Simulation summary

DFT-HSE06 gives KSi (space group P-43n, #218) a formation enthalpy of -0.06 eV atom⁻¹. DFT (LDA) gives chalcopyrite CuAlTe2 a theoretical minimum direct band gap of 0.987 eV. In experiments on it, the band gap is 2.06 eV. r2SCAN+U gives Na2ZnMnO4 (space group P2/m, #10) a m_e*[010] of 0.98 m_0, an electron effective mass along [101] of 1.9 m_0 and an electron effective mass along an axis tilted 3 degrees from [10−1] of 23 m_0. r2SCAN+rVV10 predicts that InSbTe3 (space group R3m, #160) has an upper limit of the phonon spectrum of 170 cm⁻¹, a ⟨ω_ph⟩ of 92 cm⁻¹, a first-moment Debye temperature of 177 K, a max. phononic bandgap width of 0 cm⁻¹, an E_ZPE of 17.1 meV/atom and a c_V(298 K) of 0.198 kJ/(kg K). r2SCAN+rVV10 gives kalicinite (KHCO3) a cell volume per atom of 12.1 Å³ per atom. As measured, it has a volume of 12.80 Å³/atom (diffraction). r2SCAN+U shifted to the HSE06 gap predicts that Cs3K2VF9 (space group C2/m, #12) has a refractive index extrapolated to infinite wavelength of 1.49, an electronic part of the relative permittivity (ε_el) of 2.23, a n(589 nm) of 1.51, a birefringence Δn at long wavelengths of 0.011, a double refraction for 589 nm light of 0.012 and an Abbe number of 62. r2SCAN+U gives hollandite-type MnO2 (at 300 K) a cutoff frequency for 50% of the phonon heat transport in 100 nm grains of 167 cm⁻¹ and a cutoff frequency for 90% of the phonon heat transport in 100 nm grains of 333 cm⁻¹. DFT-r2SCAN predicts that Mo4Ir5Zn (space group P4/mmm, #123) has a second-order elastic constant C11 of 602 GPa, a second-order elastic constant C12 of 104 GPa, a second-order elastic constant C13 of 213 GPa, a second-order elastic constant C33 of 452 GPa, a second-order elastic constant C44 of 194 GPa and a second-order elastic constant C66 of 108 GPa. DFT-r2SCAN predicts that an a-SiO2/mostly crystalline HfO2 interface with a 50/50 Sr/Zr mixed-oxide layer at 10.9×10¹⁴ cations per cm² (remark: a learned potential made the glass; this method failed its lab check) has a ΔV_th of -0.906 V, an additional thickness of 3.846 angstrom and a formation energy E_f per cation (crystalline oxide reference) of -0.418 eV. r2SCAN+rVV10 gives P-3m1 SiTe2(01-11) on Pnma CaH2(011) (remark: this method failed a lab check: work of separation) a W_sep of 0.42 J m-2. r2SCAN+rVV10 predicts that KLi3Ca4Cl12 (space group Im-3, #204) has an energy offset between the first and second valence bands of 0.00 eV. DFT-r2SCAN gives a (02-21)-oriented surface of Ta2Mo5 (space group R-3m, #166) a work function φ of 3.88 eV. DFT-r2SCAN gives LaIrPdSn2 (space group P4/nmm, #129) a theoretical VBM–CBM gap of 0.00 eV. DFT-r2SCAN predicts that tetragonal perovskite SrRuO3 (space group I4/mcm, #140) (-1.2% biaxial strain in the (100) plane) has a cell volume per atom of 12.0 Å³ per atom. Experimentally, unstrained SrRuO3 (Pnma) has a volume of 12.08 Å³/atom (diffraction). r2SCAN+SOC predicts that Mn3Pt (space group P-4m2) has a platinum orbital moment m_orb for S ∥ c of 0.016 Bohr magnetons and an orbital contribution to the Pt magnetic moment with spins oriented along the a axis of 0.025 Bohr magnetons. r2SCAN+rVV10 gives the Bi2O2Se(103) [I4/mmm]/GaSb(110) [F-43m] interface a W_sep of 0.669 J m-2 and a minimum atom–atom distance between film and substrate of 1.88 angstrom. DFT (LDA) gives InAl2NAs2 (space group P3m1, #156) (remark: doubtful: it includes the strain energy of another functional's geometry) a formation enthalpy of -0.33 eV atom⁻¹. DFT-r2SCAN gives a (011)-oriented surface of LaTi2O5 (space group Pmmn, #59) (terminated by O over La) a work function φ of 3.21 eV. r2SCAN+rVV10 predicts that Au2GeTe2 (space group P21/c, #14) has an incompressibility of 29 GPa. DFT-r2SCAN predicts that Mg3AlSn2 (space group Cmmm, #65) has a cell volume per atom of 21.8 Å³ per atom. DFT-r2SCAN predicts that a neutral La vacancy in LaPt2B (space group P6222) (La-rich) has an unrelaxed defect formation energy of 4.22 eV and a ΔM_tot of 0.0 Bohr magnetons. r2SCAN+rVV10 gives Ba2MgZrSe5 (space group Cmc21, #36) (remark: without LO-TO splitting) a highest optical phonon frequency at Γ of 358 cm⁻¹. r2SCAN and r2SCAN+rVV10 predicts that Cd2TeSe (space group P-4m2) (remark: signs depend on the cell's orientation) has a bare electronic contribution to r51 of -3.96 pm/V and a bare electronic contribution to r13 of -3.95 pm/V. DFT-PBEsol gives Cu2CdGeS2Te2 (space group Fmm2) a cell volume per atom of 23.4 Å³ per atom. PET-OMat-S (machine-learned potential) gives Sr (space group Im-3m, #229) a Hill shear modulus of 5.50 GPa, an aggregate Young's modulus Y (VRH) of 14.15 GPa, an elastic stiffness c11 of 12.87 GPa, an elastic stiffness c12 of 10.23 GPa, an elastic stiffness c44 of 12.69 GPa and a ν_VRH of 0.288. When Sr (fcc, Fm-3m) is measured, the Young's modulus is 15.7 GPa (300 K, annealed) and the Poisson's ratio is 0.28 (polycrystal, derived from measured elastic moduli). When Sr (α (A1), Fm-3m) is measured, the shear modulus is 6.03 GPa (298 K). DFT-r2SCAN gives Sr2Ir3 (space group Cmce, #64) an absorption cross section per unit volume of a small sphere in water from 400 to 700 nm of 12 μm²/μm³ and an absorption cross section per unit volume of a small sphere in water from 700 to 1350 nm of 4.3 μm²/μm³. r2SCAN+rVV10 gives PtGeS3 (space group C2/m) (at 300 K) a 100 × F_cubic/F_harmonic at classical thermal displacements of 15, a percentage contribution of four-phonon processes to the scattering of heat-carrying phonons of 11 and a coherence contribution to lattice thermal conductivity in percent of 0.00. DFT-r2SCAN gives recoil-free γ-ray resonance absorption by tin-119 in LaAu2Sn2 (space group P21/m, #11) a ⟨δ⟩ relative to CaSnO3 or SnO2 of 1.92 mm/s. DFT-r2SCAN predicts that TaPdP2 (space group Pnma) has an absorption cross section per unit volume of a small sphere in water from 400 to 700 nm of 13 μm²/μm³ and an absorption cross section per unit volume of a small sphere in water from 700 to 1350 nm of 4.1 μm²/μm³. SCAN+rVV10 gives ZnAs2Te (space group R3m) a cell volume per atom of 24.6 Å³ per atom. DFT-r2SCAN predicts that perovskite RbCuF3 (space group I4/mcm, #140) has a m_h (∥ ab) of 5.9 m_0 and a hole effective mass along [001] of 5.3 m_0. r2SCAN with HSE06 band edges gives N on O's site in Mg2OSe (space group Pmmn) a transition level ε(1−/0) measured from the VBM of 1.08 eV and a transition level ε(1−/0) measured down from the CBM of 2.49 eV.